Simulation summary

crystal	symmetry	system	expt.	theory	remark	result
aluminum hydride	R-3c, no. 167	15 GPa	AlH3 (R-3c) at ambient pressure: optical gap 3.72 eV (powder, UV-vis diffuse reflectance absorption edge)	GW (G0W0 from PBEsol)	-	theoretical minimum vertical band gap 5.250 eV
Zr5Sb3O	P63/mcm	-	-	r²SCAN	-	bulk modulus 132 GPa
mercury telluride	P42/mnm, no. 136	-	HgTe (F-43m): formation enthalpy -33.9 kJ/mol (298 K)	AM05	doubtful: it includes the strain energy of another functional's geometry	formation energy per atom -0.14 eV per atom
CuGa3As2Se2	P-4m2, no. 115	-	-	r²SCAN	-	formation energy per atom -0.51 eV per atom